Simulation summary

According to GGA-PBEsol, BaSe3 (Cmcm) has a volume per atom of 32.1 Å³/atom. In experiments on BaSe3 (P-421m), the volume is 28.15 Å³/atom (diffraction).
According to r²SCAN, the (221) surface of Mo2MnB2 (P4/mbm) has a work function φ of 4.45 eV.